Computed values

Cr<sub>3</sub>Te<sub>4</sub> in No. 148 was studied in SevenNet-0 (machine-learned potential), where its bulk modulus equals 20 GPa. In the lab, Cr3Te4 (C2/m) shows a bulk modulus of 43 GPa (powder, synchrotron XRD in diamond anvil cell to 30 GPa).
Ir<sub>2</sub>CoScB<sub>2</sub> in No. 65 was studied in r²SCAN, where its cell volume per atom equals 11.8 A^3/atom.
Within r²SCAN, BaSr3Pb2 in Pmc21 is found to have a hole effective mass along the a axis of 0.25 m_e, a c-axis hole effective mass of 0.43 m_e and a hole effective mass along [010] of 3.2 m_e.
Within r²SCAN, Ta<sub>7</sub>BiO<sub>19</sub> in No. 188 is found to have a shear modulus of 35.6 GPa, a tensile modulus of 101 GPa, a negative ratio of transverse to axial strain of 0.42, a crystallographic density D<sub>x</sub> of 8.78 g cm⁻³, a bulk modulus −V(∂P/∂V) of 200 GPa and an A^U of 28.
Within ensemble Monte Carlo (on r²SCAN's valleys corrected by HSE06), Al₂AsBi in I-42d, tetragonal is found to have a drop in electron drift velocity from its peak to its value at twice the peak field of 6 %, an electron v<sub>d</sub>,max of 1.00 10⁷ cm/s, a field required for 90% of maximum electron velocity of 26 kV/cm, an electron drift mobility in the field direction from Monte Carlo simulation of 4600 cm² V⁻¹ s⁻¹, an average carrier energy for electrons under a 100 kV/cm applied field of 0.354 eV and an average electron velocity over the first 50 nm at 100 kV/cm of 1.69 10⁷ cm/s.
MnSc2S4 in Fd-3m (at 300 K) was studied in r²SCAN, where its median phonon mean free path for heat conduction equals 120 nm, its median group velocity v<sub>g</sub> of the heat carriers equals 3.0 km s⁻¹ and its thermal-conductivity-weighted median phonon lifetime equals 29 ps.
CrSbSe<sub>4</sub>O<sub>12</sub> in No. 14 was studied in r²SCAN+U shifted to the HSE06 gap, where its direct optical absorption onset E<sub>onset</sub> at 1 μm⁻¹ equals 4.35 eV, its theoretical blueshift of the absorption onset from the bandgap equals 0.39 eV, its direct optical absorption onset E<sub>onset</sub> at 10 μm⁻¹ equals 5.53 eV, its direct optical absorption coefficient α at λ = 589 nm equals 0.00 per μm and its limiting efficiency of a 0.5-micrometre-thick solar cell based on the direct absorption spectrum equals 0.0 %.
Within r²SCAN, Al<sub>3</sub>PdTi<sub>12</sub> in No. 123 is found to have a plasma frequency ω<sub>p</sub> of 2.28 eV, a Fermi velocity v<sub>F</sub> (rms) of 1.82 ×10⁵ m/s, a smallest intraband plasma frequency of 1.87 eV and a Drude plasma energy (maximum over directions) of 2.46 eV.
Within GGA-PBEsol, Sr<sub>Rb</sub> in BiK<sub>2</sub>Rb in No. 225 (1 out of 8) is found to have an a-axis lattice constant of 8.695 Å, an average distance from the dopant site to its 8 nearest neighbors of 3.629 Å and a ΔV/V (per-atom volumes) of 2.682 %.
Co2CuAl4 in R-3m was studied in r²SCAN, where its DOS within ~0.2 eV of E<sub>F</sub> equals 0.307 states/eV per atom.
Within DFT-LDA, the Al<sub>4</sub>NiSc<sub>2</sub>Ge<sub>2</sub> (001) surface in No. 139 (9.3 Å slab) is found to have an E<sub>vac</sub> − E<sub>F</sub> of 3.20 eV.
Ba<sub>2</sub>CsO<sub>6</sub>At in No. 148 was studied in PET-MAD-S 1.6 (machine-learned potential), where its frequency of the lowest Γ-point optical mode (negative values denote imaginary frequencies) equals 74.99 1/cm.
Within r²SCAN+rVV10, CdAs<sub>2</sub> (cadmium diarsenide) in No. 14 is found to have a nearest-neighbour spacing d(As–As) of 2.42 Å and a shortest Cd–As distance of 2.60 Å.
Within r²SCAN, Ga<sub>2</sub>GeO<sub>4</sub>F<sub>2</sub> in No. 62 (600 K) is found to have a lattice thermal conductivity along the a axis within a single 100 nm grain of 4.0 W/m-K, a lattice thermal conductivity along the b axis within a single 100 nm grain of 4.0 W/m-K and a phonon thermal conductivity in the c direction inside one 100 nm grain of 4.1 W/m-K.
Within r²SCAN+rVV10, MgBeSn2As4 in I-4 (at 300 K) is found to have a lattice component of thermal conductivity (κ<sub>l</sub>) of 16 W/m-K, a lattice thermal conductivity κ<sub>l</sub> in the absence of isotopic disorder of 17 W/m-K, a lattice thermal conductivity at a grain size of 100 nm of 5.9 W/m-K, a thermal diffusivity of the lattice of 10 mm²/s, a volumetric heat capacity at constant volume of 1.53 MJ/(m³ K) and an anharmonic phonon linewidth as a percentage of phonon frequency (weighted by heat capacity) of 0.57.
Within r²SCAN, SnIn<sub>4</sub>Ag<sub>3</sub>Sr<sub>2</sub> in No. 115 is found to have a per-atom electron population of the occupied Sn(5s) states of 1.3, an occupied Sn 5s band center relative to the Fermi level of -7.58 eV, a per-atom electron population of the occupied Sn(5p) states of 2.9 and an occupied Sn 5p band center relative to the Fermi level of -3.10 eV.